GaMo4Se8 in #160 by r2SCAN → computed a_V (lowest direct gap) 0.87 eV, relative change in magnetic moment per unit volumetric strain, (dM/M)/(dV/V) 0.57, K 83.5 GPa
LaAlO3 in #63 by r2SCAN → computed a_V (lowest direct gap) -3.12 eV, K 117 GPa [experiment: LaAlO3 (rhombohedral perovskite, R-3c): bulk modulus 177 GPa (XRD)]